First-principles data

Calculations on Zn$_{2}$SeS [P$\bar{4}$m2, #115] with r2SCAN meta-GGA yield a thermal expansion at 300 K (a) of 7.8 ppm/K, a thermal expansion at 300 K (b) of 7.8 ppm/K and a thermal expansion at 300 K (c) of 7.4 ppm/K. With r2SCAN meta-GGA, we obtain for benitoite-type BaSi$_{4}$O$_{9}$ a thermal expansion at 300 K (a) of 5.2 ppm/K, a thermal expansion at 300 K (b) of 5.2 ppm/K and a thermal expansion at 300 K (c) of -1.4 ppm/K. Calculations on 2H-tin(IV) sulfide with r²SCAN+rVV10 yield a thermal expansion at 300 K (a) of 8.4 ppm/K, a thermal expansion at 300 K (b) of 8.4 ppm/K and a thermal expansion at 300 K (c) of 16.6 ppm/K. With r²SCAN+rVV10, we obtain for CdCu$_{2}$GeTe$_{4}$ [I$\bar{4}$2m, #121] a thermal expansion at 300 K (a) of 9.9 ppm/K, a thermal expansion at 300 K (b) of 9.9 ppm/K and a thermal expansion at 300 K (c) of 7.9 ppm/K. In experiments on Gd2O3 (C2/m), the linear thermal expansion coefficient is 10.5 10⁻⁶/K (monoclinic, mean) and the linear thermal expansion coefficient is 13.9 10⁻⁶/K (along c, 293 to 1173 K, high-temperature X-ray diffraction). With r2SCAN meta-GGA, we obtain for monoclinic gadolinium(III) oxide [C2/m, #12] a thermal expansion at 300 K (a) of 7.0 ppm/K, a thermal expansion at 300 K (b) of 10.7 ppm/K and a thermal expansion at 300 K (c) of 7.8 ppm/K.